La2RhIr (Amm2) | r²SCAN | mean Bader atomic volume of lanthanum 21.7 Å^3 | mean Bader atomic volume of rhodium 24.5 Å^3 | mean Bader atomic volume of iridium 27.1 Å^3
YFeCoSi2 (I-4m2) | r²SCAN | m(Fe) 0.80 μ_B | m(Co) -0.53 μ_B
Ba2SrWO6 (C2/m), (010) surface, 12.0 Å film | HSE | surface ionisation energy 5.78 eV
KAg2BiCl6 (R-3) | r²SCAN | lowest zone-center optical phonon frequency (negative if imaginary) 34.22 1/cm | average electronic part of the relative permittivity 3.070 | long-wavelength refractive index n_∞ averaged over polarisation directions 1.752 | linear birefringence (e-ray index minus o-ray index) -0.250
Ba3Se2S (Immm), n-type carriers | HSE06 with spin–orbit coupling | S at carrier concentration 1e+18 cm⁻³ and T = 600 K -585 uV/K | S at carrier concentration 1e+19 cm⁻³ and T = 600 K -388 uV/K | S at carrier concentration 1e+20 cm⁻³ and T = 600 K -198 uV/K | S at carrier concentration 1e+21 cm⁻³ and T = 600 K -62 uV/K
ScNbIr2Bi2 (Pmn21) | r²SCAN | theoretical rate of change of the minimum vertical gap with the natural logarithm of volume -6.64 eV | bulk modulus (K) 141 GPa
La4PdGa (C2/c) | r²SCAN | imaginary part of the interband dielectric function at 3 eV 9.0 | imaginary part of the interband dielectric function at 5 eV 6.1
SrZn2O3 (Immm) | r²SCAN | V_zz at the Sr nucleus 1.57 ×10²¹ V/m² | asymmetry parameter of the electric field gradient at Sr 0.02 | modulus of the strontium nuclear quadrupole coupling e²Qq/h 11.5 MHz | position of the highest-frequency peak in the strontium NQR spectrum 1.92 MHz | V_zz at the Zn nucleus -2.78 ×10²¹ V/m² | asymmetry parameter of the electric field gradient at Zn 0.65
SnZnSe2 (R3m) | rev-vdW-DF2 | effective mass of electrons 0.17 m0
Cu4TiS4 (I-42m), at 600 K | r²SCAN | phonon thermal conductivity (κ_ph) 1.7 W/m-K | lattice contribution to thermal conductivity in the isotopically pure limit 1.7 W/m-K | κ_L at 100 nm grain size 1.2 W/m-K | lattice contribution to the thermal diffusivity 0.72 mm²/s | C_V/V 2.35 MJ/(m³ K) | mode-heat-capacity-weighted average anharmonic linewidth as a percentage of frequency 7.6
CaY2S3 (P-3m1) | r²SCAN | imaginary part of the interband dielectric function at 0.5 eV 21 | imaginary part of the interband dielectric function at 0.75 eV 4.9 | imaginary part of the interband dielectric function at 1 eV 4.7 | imaginary part of the interband dielectric function at 1.25 eV 33 | imaginary part of the interband dielectric function at 1.5 eV 12 | imaginary part of the interband dielectric function at 2 eV 3.4
Hf3Ni12Sn (P4/mmm) | r²SCAN | V_zz at the Sn nucleus 1.66 ×10²¹ V/m² | asymmetry parameter of the electric field gradient at Sn 0.00
LiScPo2 (P-3m1) | r2SCAN+rVV10 | electron DOS effective mass 2.0 m0 | conduction band effective density of states N_c at 300 K 7.2e+19 cm^-3 | energy of the next conduction band above the lowest one 1.17 eV | effective mass of holes 0.28 m0 | valence-band density-of-states effective mass 1.0 m0 | effective density of states in the valence band at 300 K 2.6e+19 cm^-3
Cs2NaIrF6 (Fm-3m) | r²SCAN | d_NN(Ir–F) 2.03 Å | d_NN(Na–F) 2.35 Å | d_NN(Cs–F) 3.10 Å
BeZn3S4 (P3m1) | r²SCAN | average volume per atom 18.3 Å^3/atom
CuAlBr4 (P-42c) | HSE | theoretical band-gap energy 3.99 eV [experimental value: optical gap = 4.39 eV (powder, diffuse reflectance onset)]